Calculated properties

When CsPbSb (space group P3m1) is calculated with r2SCAN, the magnetization M is 0.00 μB/atom.
We ran r2SCAN on crystalline V3TiN4 on amorphous HfO2 (remark: a learned potential made the glass; this method failed its lab check) and found that its effective work function (EWF) is 3.971 eV.
We ran r2SCAN on Mg7Zn2In2 (space group C2/m) and found that its real part of the dielectric function at 633 nm is -34 and its absorptive part ε2 of the complex permittivity for 633 nm light is 19.
We ran r2SCAN on LaRh3Sb2 (space group C2/m) and found that its shear modulus G is 55 GPa and its elastic modulus (E) is 146 GPa.
We ran r2SCAN on AgSc2Ta (space group P4/mmm) and found that its density of states at the Fermi level with spin-orbit coupling is 0.97 per eV per atom.
When Sc3Sn (space group I4/mmm) is calculated with r2SCAN, the plasma frequency is 2.57 eV, the r.m.s. Fermi speed is 2.44 ×10⁵ m/s, the ρλ is 20.1 ×10⁻¹⁶ Ω m², the lowest Drude plasma frequency is 2.44 eV, the largest principal value of ωp is 2.64 eV and the product of resistivity and electron mean free path along the most favourable axis is 18.1 ×10⁻¹⁶ Ω m².
When YAB (YAB) (space group R32) is calculated with r2SCAN, the cell volume per atom is 9.0 Å³ per atom. In experiments on YAl3(BO3)4 (R32), the volume is 9.02 Å³/atom (diffraction).
We ran r2SCAN on Al6N3O (space group C2/m) and found that its density ρ is 3.06 g/cm^3, its E_hull (compound itself excluded from the hull) is 93 meV/atom, its cohesive energy is 5.31 eV per atom and its DOS at the Fermi level is 0.14 per eV per atom.
When double perovskite GdMgNaO6W is calculated with r2SCAN, the mean Gd spin magnetic moment including the spin polarization it induces is 7 μ_B.
We ran r2SCAN+rVV10 on Cd2OZr3 (space group P4132) and found that its cell volume per atom is 17.7 Å³ per atom.
We ran r2SCAN+rVV10 on Cl4HIn (space group C2/c) and found that its energy above the ground-state hull is 55 meV/atom, its cohesive energy is 2.83 eV per atom and its density ρ is 2.67 g/cm^3.
When Al2Co (space group I4/mmm) is calculated with HISS, the average DOS within approximately ±0.2 eV of the Fermi level is 0.276 states/eV per atom and the average Fermi velocity is 5.427 10⁵ m/s.
When holes in AgGaSe4Zn2 (space group Pm) is calculated with HSE06 + SOC, the thermopower S with 1e+18 carriers/cm³ at 300 K is 448 μV/K, the thermopower S with 1e+19 carriers/cm³ at 300 K is 257 μV/K, the thermopower S with 1e+20 carriers/cm³ at 300 K is 106 μV/K and the thermopower S with 1e+21 carriers/cm³ at 300 K is 30 μV/K.
When Ca3LaCr2Ti2O12 (space group P1) is calculated with r2SCAN+U, the C24 is 1.9 GPa, the C25 is 2.3 GPa, the C26 is 2.8 GPa, the C34 is -0.8 GPa, the C35 is -3.5 GPa and the C36 is 4.3 GPa.
When Ag8InZn4 (space group C2/m) is calculated with r2SCAN, the electron occupation of the 4d subshell per silver atom is 9.9, the barycentre of the filled part of the Ag 4d band referenced to the Fermi energy is -5.17 eV, the electron occupation of the 3d subshell per zinc atom is 10, the barycentre of the filled part of the Zn 3d band referenced to the Fermi energy is -7.76 eV, the electron occupation of the 5s subshell per indium atom is 1.5 and the barycentre of the filled part of the In 5s band referenced to the Fermi energy is -6.08 eV.
When Ba3In9Mg2 (space group Immm) is calculated with r2SCAN, the average partial charge on barium by Bader partitioning is 1.16 e, the average partial charge on magnesium by Bader partitioning is 1.30 e and the average partial charge on indium by Bader partitioning is -0.68 e.
When C2GaW3 (space group P63/mmc) (-1.6% (0001) biaxial strain) is calculated with PET-MAD-S 1.6 (machine-learned potential), the E_strain is 3.602 meV/atom and the ⟨σ∥⟩ (tension positive) is -2.403 GPa.
When KSb2Se6Th (space group P21/c) is calculated with r2SCAN+rVV10 shifted to the HSE06 gap, the refractive index n for 589 nm light polarised at 26° to the c axis is 3.95, the refractive index nb at 589 nm is 3.75 and the refractive index at 589 nm in a direction 24° from the a axis is 4.43.
When Mg4CuAu2 (space group R-3m) is calculated with r2SCAN, the density of states at the Fermi level is 0.28 per eV per atom.
We ran r2SCAN+rVV10 shifted to the HSE06 gap on C5H6O4Zn (space group P2/c) and found that its refractive index in the long-wavelength limit is 1.61, its electronic dielectric constant is 2.61, its index of refraction n for 589 nm light is 1.63, its double refraction at long wavelengths is 0.091, its double refraction for 589 nm light is 0.095 and its Abbe number (νd) is 62.
We ran r2SCAN on B2CoMn (space group Amm2) and found that its reflectivity at 450 nm is 48 %, its reflectivity at 550 nm is 51 %, its reflectivity at 633 nm is 53 % and its reflectivity at 650 nm is 53 %.
We ran r2SCAN on CaLaPd (space group P21/c) and found that its worst-axis ρ0λ is 29.0 ×10⁻¹⁶ Ω m².
We ran r2SCAN+rVV10 on a protactinium nitride (100)/aluminum fluoride (01-12) junction (remark: this method failed a lab check: work of separation) and found that its work per unit area to separate the interface into two free surfaces is 0.86 J/m2.
We ran r2SCAN+rVV10 on Li2S4SiSn (space group I-42m) and found that its enthalpy of formation is -1.01 eV per atom.
We ran r2SCAN on Pb5Zr2Ti3O15 (space group Cm) and found that its shear modulus G is 43 GPa and its elastic modulus (E) is 111 GPa.
We ran PBEsol on Fe4CoNi3 (space group Fmm2) (remark: not the ground state) and found that its enthalpy of formation is 0.05 eV per atom.
When Ti2Ga3 on a β-Ga2O3(001) substrate is calculated with r2SCAN, the interfacial energy is -0.13 J/m2.
When Pt4Sb4Sr3 (space group Immm) is calculated with r2SCAN+rVV10, the interband contribution to ε2 at 3 eV is 8.4 and the interband contribution to ε2 at 5 eV is 6.3.
We ran HSE06 + SOC on conduction-band electrons in NP3Sr6 (space group R-3) and found that its thermopower S with 1e+18 carriers/cm³ at 900 K is -464 μV/K, its thermopower S with 1e+19 carriers/cm³ at 900 K is -270 μV/K and its thermopower S with 1e+20 carriers/cm³ at 900 K is -108 μV/K.
When Nb2CoNiSi2 (space group R-3m) is calculated with r2SCAN+rVV10, the enthalpy of formation is -0.06 eV per atom.
We ran r2SCAN+rVV10 on ordered Ba0.5Ca0.5S (space group P4/nmm) and found that its enthalpy of formation is -2.38 eV per atom.
We ran r2SCAN on NdAu2Ge2 (space group I4/mmm) (remark: metallic, and in good metals electrons carry most of the heat) and found that its K/μ is 2.90, its longitudinal wave velocity is 3.69 km/s, its shear wave velocity is 1.79 km/s, its vm is 2.02 km/s, its T_Debye is 220 K and its minimum lattice thermal conductivity is 0.54 W/m-K.